DFT results

Q: What does r²SCAN give for orthorhombic LiBe3AlS5 (C222_1)?
A: The formation energy is -1.3 eV/atom.

Task: estimate the r2SCAN+rVV10 result for Tl2TeSe4 (C2/m).
Answer: formation energy -0.2 eV/atom

Task: estimate the PBEsol result for orthorhombic LaMgZn2 (Cmcm).
Answer: formation energy -0.2 eV/atom

Q: What does r²SCAN give for weberite-type La3TaO7?
A: The formation energy is -3.7 eV/atom.

Task: estimate the r2SCAN+U result for monoclinic WO3 (Cm).
Answer: formation energy -2.2 eV/atom
Measurements on WO3 (monoclinic, P21/c) find a formation enthalpy of -842.7 kJ/mol (298 K).

Q: What does PBE give for triclinic MnCrF6 (P-1)?
A: The formation energy is -2.5 eV/atom.

Q: What does HSE06 give for tetragonal Rb2AlF5 (P4/mmm)?
A: The formation energy is -3.4 eV/atom.

Q: What does r²SCAN give for RbNdTe2 (R-3m)?
A: The formation energy is -1.7 eV/atom.

Q: What does r2SCAN+rVV10 give for tetragonal K2InCl4F (P4/mmm)?
A: The formation energy is -2.2 eV/atom.

Q: What does r2SCAN+rVV10 give for monoclinic Cs2NaAcI6 (C2/m)?
A: The formation energy is -1.7 eV/atom.

Q: What does r²SCAN give for rhombohedral PdAlO2 (R-3m)?
A: The formation energy is -2.2 eV/atom.

Q: What does r²SCAN give for Sr3TiNb4O15 tungsten bronze (P4bm)?
A: The formation energy is -3.2 eV/atom.

Q: What does r2SCAN+rVV10 give for orthorhombic LuCoC2 (Amm2)?
A: The formation energy is -0.4 eV/atom.

Q: What does r2SCAN+rVV10 give for NiAs-type PtSb (P6_3/mmc)?
A: The formation energy is -0.4 eV/atom.
Measurements on it find a formation enthalpy of -105 kJ/mol (298.15 K, direct synthesis calorimetry).

Q: What does r²SCAN give for ZnMn2O4 (I41/amd)?
A: The formation energy is -2.0 eV/atom.
In the lab, ZnMn2O4 (I41/amd) shows a formation enthalpy of -1337 kJ/mol, or -1.9796 eV/atom (hetaerolite, 298.15 K).

Task: estimate the r²SCAN result for cubic Ba2RhPaO6 (Fm-3m).
Answer: formation energy -2.9 eV/atom